Calculated properties

rocksalt barium monotelluride by PBE+D3(BJ) → volume per atom 42.3 Å3/atom; vs expt.: volume = 42.62 Å³/atom (diffraction)
monoclinic Ba<sub>2</sub>Ca(BO<sub>3</sub>)<sub>2</sub> (C2/m) by r2SCAN+rVV10 → incompressibility 92 GPa
tetragonal HfTiCN (P4/mmm) by PBE → lowest q = 0 optical phonon frequency ν<sub>opt</sub> (minus sign if imaginary) 219.7 cm^-1
chalcostibite copper antimony disulphide by r2SCANh → ΔH<sub>f</sub> -0.34 eV/atom; vs expt.: formation enthalpy = -127 kJ/mol (at 298 K, by electromotive force measurements)
monoclinic BaB<sub>2</sub>P<sub>4</sub> (C2) by r2SCAN+rVV10 → ε(0) 11.2
trigonal H<sub>2</sub>P<sub>2</sub>ZrO<sub>6</sub> (P-3m1), freestanding sheet, thickness of 2 layers by PET-MAD-S 1.6+D3(BJ) (machine-learned potential) → energy of cleavage 0.30 J/m^2
Ge2SeS (P21/m) by r2SCAN+rVV10 → volume per atom 22.4 Å3/atom
tetragonal LaYNb<sub>2</sub>O<sub>8</sub> (I-4) by r2SCAN → magnetic moment 0.00 μB/atom
Ag2Pb2O3 (P-1) by r2SCAN+rVV10 → volume per atom 18.4 Å3/atom
Li2PdTe (P63/mmc) by PBE → D<sub>calc</sub> 5.40 g/cm^3, formation energy ΔE<sub>cp</sub> relative to the most competing phases 108 meV per atom, crystal binding energy relative to isolated atoms 3.02 eV/atom, total density of states (TDOS) at E<sub>F</sub> 0.08 per eV per atom
orthorhombic Mn<sub>2</sub>GeN<sub>3</sub> (Cmc2<sub>1</sub>) by r2SCAN → ΔH<sub>f</sub> -0.37 eV/atom
Ti<sub>2</sub>CSn MAX phase (P6<sub>3</sub>/mmc) by PBEsol (remark: doubtful: the result may have an error that comes from the set-up or the analysis) → c-axis electron-phonon resistivity at 300 K 24.14 μΩ cm
MgCu2-type lanthanum dialuminide by vdW-DF2 → calculated bandgap energy 0.00 eV; vs expt.: band gap = 0 eV (a metal, no gap)
orthorhombic MnVO<sub>3</sub> (Cmcm) by PBE+U → largest local moment 4.05 μ_B, saturation magnetization 0.91 T, magnetic energy difference ΔE = E<sub>other</sub> − E<sub>FM</sub> (lowest-energy other order) 1 meV per magnetic atom
orthorhombic Tl<sub>3</sub>FeF<sub>5</sub> (Cmcm) by r2SCAN+U → D<sub>calc</sub> 7.18 g/cm^3, formation energy ΔE<sub>cp</sub> relative to the most competing phases 81 meV per atom
rhombohedral TlMg<sub>4</sub>AsSe<sub>4</sub> (R3m) by r2SCAN+rVV10 → D<sub>calc</sub> 4.25 g/cm^3, crystal binding energy relative to isolated atoms 3.45 eV/atom
orthorhombic ordered Mo<sub>0.5</sub>W<sub>0.5</sub>Si<sub>2</sub> (Cmmm) by r2SCAN → ΔH<sub>f</sub> -0.39 eV/atom
rhombohedral zinc germanium dinitride (ZnGeN<sub>2</sub>) (R-3m) by PBE+D3(BJ) → lowest q = 0 optical phonon frequency ν<sub>opt</sub> (minus sign if imaginary) 107.4 cm^-1
rhombohedral Al<sub>3</sub>O<sub>4</sub>Cl (R-3) by HSE06 → calculated minimum direct band gap 5.64 eV
Na2Li2Ba (I4/mmm) by PBE → ΔH<sub>f</sub> 0.04 eV/atom
orthorhombic Y<sub>2</sub>Co<sub>2</sub>I (Cmmm) by r2SCAN → D<sub>calc</sub> 6.03 g/cm^3, formation energy ΔE<sub>cp</sub> relative to the most competing phases 245 meV per atom, crystal binding energy relative to isolated atoms 4.14 eV/atom, total density of states (TDOS) at E<sub>F</sub> 0.63 per eV per atom
trigonal Lu<sub>2</sub>CCl<sub>2</sub> (P3m1) by HSE06 → calculated bandgap energy 1.77 eV
α-cristobalite SiO2 (P41212) by r2SCAN+rVV10 → ΔH<sub>f</sub> -3.04 eV/atom; vs expt.: formation enthalpy = -909.5 kJ/mol (α-cristobalite, 298 K)
tetragonal NaGaSe<sub>2</sub> (I4/mcm) by HSE06+D3 → ΔH<sub>f</sub> -1.01 eV/atom
Rb4Ti3F12 (I4/mmm) by r2SCAN+U (remark: the magnetic order is undecided) → largest local moment 1.00 μ_B, saturation magnetization 0.08 T, spin polarization ratio at the Fermi energy (absolute value) 99 %, magnetic energy difference ΔE = E<sub>other</sub> − E<sub>FM</sub> (lowest-energy other order) -5.2 meV per magnetic atom
hexagonal Th<sub>5</sub>Bi<sub>3</sub>Sb (P6<sub>3</sub>/mcm) by PBEsol, quasi-harmonic to first order → mean linear thermal expansivity at 300 K calculated with the PBEsol functional 10.3 ×10⁻⁶ K⁻¹, DFT-PBEsol average linear TEC in the range 300–1000 K 10.6 ×10⁻⁶ K⁻¹, average Grüneisen parameter at 300 K (PBEsol) 1.80, thermal pressure coefficient αK_T at 300 K (PBEsol) 2.55 MPa/K
cubic ZrRu<sub>2</sub>Be (Fm-3m) by r2SCAN → D<sub>calc</sub> 8.84 g/cm^3, crystal binding energy relative to isolated atoms 5.79 eV/atom, total density of states (TDOS) at E<sub>F</sub> 0.99 per eV per atom
YCd (Pm-3m) by PBEsol → unit cell dimension a 3.689 angstrom, D<sub>calc</sub> 6.661 g/cm^3, ⟨d<sub>NN</sub>⟩ 3.194 angstrom; vs expt.: a = 3.719 Å (CsCl type, 298 K)
cubic K<sub>3</sub>Al<sub>2</sub>As<sub>3</sub> (F-43m) by r2SCAN+rVV10 → largest local moment 0.14 μ_B, saturation magnetization 0.04 T, spin polarization ratio at the Fermi energy (absolute value) 100 %, magnetic energy difference ΔE = E<sub>other</sub> − E<sub>FM</sub> (lowest-energy other order) 37 meV per magnetic atom
B1 strontium monoselenide, ε_[110] = -1.6%, uniaxial by PBEsol → volume per atom 29.5 Å3/atom; vs expt.: unstrained SrSe (Fm-3m): volume = 30.23 Å³/atom (diffraction)
orthorhombic BaLu<sub>2</sub>ZnO<sub>5</sub> (Immm), spin polarisation off by PBE → volume per atom 13.8 Å3/atom
δ-Ni<sub>3</sub>Sb by r2SCAN → D<sub>calc</sub> 9.87 g/cm^3, formation energy ΔE<sub>cp</sub> relative to the most competing phases 27 meV per atom, crystal binding energy relative to isolated atoms 4.23 eV/atom, total density of states (TDOS) at E<sub>F</sub> 0.70 per eV per atom